Experiment gives YPO4 (I41/amd) an optical gap of 8.55 eV (powder, 7 K, exciton peak in VUV luminescence excitation spectrum).
Task: estimate the DFT-HSE06 result for YPO4 [I-42m, no. 121].
Answer: calculated least direct gap 6.75 eV

Task: estimate the DFT-HSE06 result for AuPbCl2F [Cmme, no. 67].
Answer: calculated least direct gap 2.81 eV, density 6.33 g/cm³ and energy above competing phases 34 meV/atom